With r2SCAN meta-GGA, we obtain for ilmenite-type MgGeO3 [R-3] a bulk modulus of 188 GPa. In experiments on MgGeO3 (R-3), the bulk modulus is 180 GPa (single crystal, high-pressure single-crystal X-ray diffraction).

Calculations on CdZn3O4 [R-3m] with MACE-MPA-0 (machine-learned potential) yield an elastic constant C44 of 51.78 GPa and a Poisson's ratio (Hill average) of 0.350.